SrGe₂ in P4₂/mmc; r2SCAN; density 5.04 g/cm³; energy above competing phases 62 meV/atom; cohesive energy 3.69 eV/atom; states at Fermi level 0.28 per eV per atom
GaP, pressurized to 1 GPa; PET-MAD-S 1.6 (machine-learned potential); volume 20.0 Å³/atom; vs experimental value: GaP (F-43m) at ambient pressure: volume = 20.24 Å³/atom (diffraction)